Calculations on InP ((110) plane strained biaxially by +2%) with Vashishta (force field) yield a volume of 25.9 Å³ per atom. Experimentally, unstrained InP (F-43m) has a volume of 25.03 Å³/atom (diffraction).
With Boltzmann equation in PET-MAD, on a structure that the potential relaxed and DFT didn't, we obtain for CaZn2P2 in P-3m1, trigonal (temperature: 300, grain: 50) a mean lattice thermal conductivity at 300 K by the Boltzmann equation in a learned potential of 6.39 W/(m K), a lattice thermal conductivity in its best direction at 300 K by the Boltzmann equation in a learned potential of 6.98 W/(m K), a lattice thermal conductivity in its worst direction at 300 K by the Boltzmann equation in a learned potential of 5.22 W/(m K), a ratio of the best direction's lattice thermal conductivity to the worst's at 300 K by the Boltzmann equation in a learned potential of 1.34, a mean lattice thermal conductivity with one isotope of each element at 300 K by the Boltzmann equation in a learned potential of 6.64 W/(m K) and a mean width of the phonons, as a share of their frequency, at 300 K by the Boltzmann equation in a learned potential of 2.2 %. Experiment gives it a thermal conductivity of 3.3 W/(m K) (295 K, experimental lattice thermal conductivity).
With DD-RSH-CAM with spin-orbit coupling, we obtain for chalcopyrite-type ZnSiP2 a calculated band gap of 2.03 eV. In experiments on it, the band gap is 2.1 eV (chalcopyrite, earlier experiments on single crystals).
With r2SCAN, we obtain for BaMg4 in I4/mmm, tetragonal a volume of 32.2 Å³ per atom.
Calculations on WPt in P4/mmm, tetragonal with PBE yield a net moment of 0.00 μB per atom.
Calculations on Mg3Zn3As4 in P3m1 with r2SCAN+rVV10 yield a density of 4.89 g/cm³, an energy above competing phases of 5 meV/atom and a cohesive energy of 2.78 eV/atom.
With evGW0 from r2SCAN, we obtain for KYSe2 in R-3m, rhombohedral a least direct gap by evGW0 of 4.66 eV.
With rVV10, we obtain for a two-dimensional structure of Ge2SSe in Pmc21, orthorhombic (2-layer-thick film) a cleavage energy of 0.54 J/m².
Calculations on rutile (TiO2) with r2SCAN yield a bulk modulus of 235 GPa. Experimentally, it has a bulk modulus of 216 GPa (rutile, isothermal).
Calculations on CsFeCrF6 in Imma with r2SCAN+U yield a net moment of 0.00 μB per atom.
Calculations on NaMgVO4 in Cmcm, orthorhombic (temperature: 300) with r2SCAN yield a lattice thermal conductivity along c at 300 K by the Boltzmann equation in r2SCAN of 3.31 W/(m K).
Calculations on TaMoCO in P3m1, trigonal with r2SCAN yield a volume of 10.9 Å³ per atom.
Calculations on Al2BSb3 in P3m1, trigonal with PBEsol yield a density of states within about 0.2 eV of the Fermi level of 0.040 states/eV per atom, a shear modulus (Hill average) of 33.48 GPa, a Young's modulus (Hill average) of 85.01 GPa, an elastic constant C11 of 103.7 GPa, an elastic constant C12 of 35.59 GPa and an elastic constant C13 of 34.96 GPa.
With r2SCAN, we obtain for K2MgSi in Cmcm a calculated band gap of 0.41 eV.
Calculations on K2MgBr4 in I4/mmm, tetragonal with r2SCAN+rVV10 yield a net moment of 0.00 μB per atom.
With r2SCAN, we obtain for AuZnIn in F-43m, cubic an energy of formation of -0.23 eV per atom.
Calculations on NpCoSb2 in P4/nmm, tetragonal with r2SCAN yield an energy of formation of -0.53 eV per atom.
Calculations on frankdicksonite (BaF2) (uniaxial [110] strain of +3%, laterally clamped) with HSE06@PBE yield a calculated smallest direct gap of 8.820 eV. In experiments on unstrained BaF2 (fluorite, Fm-3m), the smallest direct gap is 11.0 eV (single crystal, Γ15-Γ1 interband transition, above exciton peak, reflection spectra).
With PBE, we obtain for Y3Rh in Pnma, orthorhombic a density of 5.65 g/cm³, an energy above competing phases of -6 meV/atom, a cohesive energy of 5.08 eV/atom and a states at Fermi level of 1.30 per eV per atom.
Calculations on ScSe in Fm-3m, cubic (constrained to the ScS lattice) with MACE-MPA-0 (machine-learned potential) yield a bulk modulus of 163 GPa.
Calculations on K2ThAs2 in P-3m1, trigonal with PBE yield a net moment of 0.00 μB per atom.
Calculations on Rb2ZrAs2 in Ibam with r2SCAN+rVV10 yield a density of 3.77 g/cm³, an energy above competing phases of 8 meV/atom and a cohesive energy of 3.60 eV/atom.
Calculations on VMoC in R3m, rhombohedral with PBEsol yield a lowest optical phonon at the zone centre (negative if imaginary) of 209.9 cm⁻¹.
Calculations on YFeIrO6 in P312 with r2SCAN+U yield a largest atomic moment of 3.96 μB, a magnetisation of 0.00 T and a lead of parallel spins over the best other order of -15 meV per magnetic atom.